Computed values

crystal	space group	case	theory	result	expt.
Cu2PbO2	#15	-	r2SCAN+rVV10	enthalpy of formation -0.8 eV/atom	-
SnSiGe2	Pm	+4.5% shear strain between [001] and [010]	hybrid DFT (HSE06)	calculated lowest direct bandgap 0.441 eV	-
Sc2PuB2	#187	-	DFT (PBE)	enthalpy of formation -0.5 eV/atom	-
Rh3H5	I-4m2	-	DFT (r2SCAN)	magnetic moment per atom 0.0 μB/atom	-
AlH3 (aluminium hydride)	#167	(0001) biaxial strain, ε = +1.5%	GW (G0W0@PBE)	calculated lowest direct bandgap 4.662 eV	unstrained AlH3 (R-3c): optical gap 3.72 eV (powder, UV-vis diffuse reflectance absorption edge)
SnTiOF4	#75	-	hybrid DFT (HSE06)	calculated bandgap 4.6 eV	-
TiO2	P42/nmc	-	r2SCAN+rVV10	calculated smallest direct gap 2.95 eV	TiO2 (anatase, I41/amd): smallest direct gap 3.5 eV
PdCa2Te	#166	-	r2SCAN+rVV10	volume 28 Å3/atom	-